Calculated properties

[r²SCAN] monoclinic BaIn2Sr8 [C2/m]: elastic constant (C44) = 13.5 GPa, elastic constant (C55) = 6.3 GPa, elastic constant (C66) = 15.3 GPa, elastic constant (C15) = -1.1 GPa, elastic constant (C25) = 0.9 GPa, elastic constant (C35) = 1.0 GPa
[r²SCAN] hexagonal Gd2Ni12P7 [P-6]: resistivity times mean free path along worst axis = 57.9 ×10⁻¹⁶ Ω m², spin polarisation of current = 4 %
[r²SCAN] Ag2Al5 [C2/m]: elastic constant (C11) = 147 GPa, elastic constant (C12) = 66.9 GPa, elastic constant (C13) = 70.8 GPa, elastic constant (C22) = 166 GPa, elastic constant (C23) = 72.2 GPa, elastic constant (C33) = 154 GPa
[r²SCAN+D3(BJ)] cubic Cs2GaH6Na [Fm-3m], constrained to the Cs2NaInH6 lattice: lowest optical phonon at the zone centre (negative if imaginary) = 71.49 cm⁻¹, mean electronic relative permittivity = 3.651, long-wavelength refractive index (mean over directions) = 1.911, birefringence (extraordinary less ordinary index) = 0.000
[r²SCAN + spin-orbit coupling] cubic NiSnTh [F-43m], holes in the valence band (remark: The undoped crystal's own electrons and holes change the coefficient by 10 μV/K or more up to 10¹⁹ per cm³ at 300 K, up to 10²⁰ at 600 K and up to 10²⁰ at 900 K, and the second set's often at heavier doping and lower temperature too. Those values, of which some even have their sign reversed, hang on the gap, and on giving electrons and holes the same relaxation time. HSE06 gives these bands a gap of 0.20 eV): Seebeck coefficient at 900 K (doping 1e+18 per cm³) = -26 μV/K, Seebeck coefficient at 900 K (doping 1e+19 per cm³) = -14 μV/K, Seebeck coefficient at 900 K (doping 1e+20 per cm³) = 86 μV/K, Seebeck coefficient at 900 K (doping 1e+21 per cm³) = 121 μV/K
[SOGGA] tetragonal CoPdSn [P4/nmm]: density of states within about 0.2 eV of the Fermi level = 1.178 states/eV per atom, spin polarisation near the Fermi level = -71.48 %, largest spin moment on one atom = 0.915 μB
[r²SCAN] orthorhombic Ca3Ge4Zn4 [Immm]: colour CIELAB (L*) = 79, colour CIELAB (a*) = 0.00, colour CIELAB (b*) = -4, colour CIELAB (C*) = 4
[r²SCAN+SOC] tetragonal Cu3Ga4IrSr2 [P-4m2], neutral gallium interstitial, pure-element reservoirs, 30-atom supercell (remark: doubtful: it includes the strain energy of another functional's geometry): defect formation energy = 1.17 eV
[r²SCAN + spin-orbit coupling] trigonal O8SrV2Zr [P-3m1], n-type conduction: Seebeck coefficient at 600 K (doping 1e+18 per cm³) = -700 μV/K, Seebeck coefficient at 600 K (doping 1e+19 per cm³) = -502 μV/K, Seebeck coefficient at 600 K (doping 1e+20 per cm³) = -308 μV/K, Seebeck coefficient at 600 K (doping 1e+21 per cm³) = -135 μV/K
[HSE06] rhombohedral Co2Fe3NbO24P6 [R3]: calculated least direct gap = 3.95 eV
[r²SCAN] monoclinic ordered Sc0.25Ga0.75N [Cm], (31-3) face: surface energy = 1.64 J/m2
[r²SCAN+rVV10] Pt5Se4(001) (P2_1/c) on top of Pd(110) (Fm-3m): work of separation = 2.49 J/m², shortest distance across = 2.55 Å, contact potential = 0.564 eV
[mBEEF] monoclinic BaN2 [C2/c]: density of states within about 0.4 eV of the Fermi level = 0.537 states/eV per atom
[PBEsol] trigonal Al2MoTi3 [P-3m1]: lowest optical phonon at the zone centre (negative if imaginary) = 141.1 cm⁻¹
[BLYP] corundum-type O3Ti2: energy of formation = -3.02 eV/atom; vs measured: formation enthalpy = -367 kcal/mol (corundum)
[r²SCAN] orthorhombic FNa3O4W [Pnma]: strongest Raman line = 956 cm-1, strongest Raman line percent of area = 42, strongest Raman line efficiency = 64 ×10⁻⁹ per cm per sr, total Raman efficiency = 150 ×10⁻⁹ per cm per sr, mean electronic permittivity = 2.36
[r²SCAN+rVV10 with HSE06 band edges] tetragonal CsNaTe [P4/nmm], sodium-site iron, under the most favorable growth conditions for the defect: formation energy with Fermi level at valence band top (charge +2) = -0.61 eV, formation energy with Fermi level at valence band top (charge +1) = -0.20 eV, formation energy with Fermi level at valence band top (charge 0) = 1.72 eV
[r²SCAN] orthorhombic Ce3Pd4Si4 [Immm]: nearest neighbours (Si–Si) = 2.39 Å, nearest neighbours (Pd–Si) = 2.43 Å, nearest neighbours (Ce–Pd) = 3.18 Å, nearest neighbours (Ce–Si) = 3.18 Å
[AM05] tetragonal B2V3 [P4/mbm]: volume = 9.6 Å³/atom; vs measured: volume = 10.02 Å³/atom (diffraction)
[PBEsol] tetragonal Al5CuRh4 [P4/mmm]: energy of formation = -0.92 eV/atom
[r²SCAN] orthorhombic Cu2HgS2Se2Si [Fmm2]: transverse speed of sound in a polycrystal = 2.165 km/s, elastic Debye temperature = 262.7 K
[PBEsol] Ba2Ag4InGe3 [P-4m2]: lowest optical phonon at the zone centre (negative if imaginary) = 45.42 cm⁻¹
[r²SCAN + spin-orbit coupling] tetragonal Al2CaTe4 [P4/nbm], n-type conduction: Seebeck coefficient at 900 K (doping 1e+18 per cm³) = -540 μV/K, Seebeck coefficient at 900 K (doping 1e+19 per cm³) = -346 μV/K, Seebeck coefficient at 900 K (doping 1e+20 per cm³) = -175 μV/K, Seebeck coefficient at 900 K (doping 1e+21 per cm³) = -57 μV/K
[r²SCAN+rVV10 shifted to the HSE06 gap] monoclinic Te3Y2 [C2/m]: refractive index at long wavelengths = 2.86, electronic permittivity = 8.20, refractive index at 589 nm = 3.55, birefringence at long wavelengths = 0.045, birefringence at 589 nm = 0.135, onset of direct absorption at 1 per μm = 2.16 eV
[r²SCAN] SrPdO3 [P63mc]: energy above hull = 33 meV/atom, cohesive energy = 4.48 eV/atom, density = 5.77 g/cm³
[r²SCAN+U] CrVF6 [R-3]: isochoric specific heat at 298 K = 0.737 J/(g K)
[r²SCAN+U] orthorhombic AgCl4LiMn [Imma]: mean spins with what they induce (Mn) = 5 μB
[r²SCAN] IrPd2Al2 [Cmmm]: field gradient Vzz (Pd) = 2.09 ×10²¹ V/m², field gradient's asymmetry (Pd) = 0.85, quadrupole coupling size (Pd) = 33.4 MHz, highest NQR line (Pd) = 9.06 MHz, field gradient Vzz (Al) = -0.08 ×10²¹ V/m²
[r²SCAN+rVV10] Pb6PoSe5 [C2/m]: energy above hull = 19 meV/atom, cohesive energy = 3.48 eV/atom, density = 8.48 g/cm³, formation energy with spin-orbit coupling = -0.485 eV/atom
[r²SCAN] Sc4Rh3Pd [R-3m]: states at the Fermi level per eV per atom of its element (Sc 3d) = 0.44, states at the Fermi level per eV per atom of its element (Rh 4d) = 0.41, states at the Fermi level per eV per atom of its element (Pd 4d) = 0.38
[r²SCAN] hexagonal Ni12P7Yb2 [P-6] (remark: metallic, and in good metals electrons carry most of the heat): bulk over shear modulus = 2.58, longitudinal sound speed = 5.71 km/s, transverse sound speed = 2.89 km/s, mean sound speed = 3.24 km/s, Debye temperature = 420 K, minimum lattice thermal conductivity = 1.2 W/(m K)
[r²SCAN] orthorhombic Mn3S4Se2 [Pbca]: volume = 19.7 Å³/atom